First-principles data

Ni2Ir in P-6m2 was studied in HISS (remark: doubtful: the cell isn't fully relaxed), where its calculated band gap equals 0.00 eV.
Bi2MnTe4 in R-3m was studied in HSEsol, where its calculated band gap equals 1.05 eV. Measurements on Bi2MnTe4 (R-3m) find a band gap of 0.17 eV (single crystal, 30 K, infrared interband onset).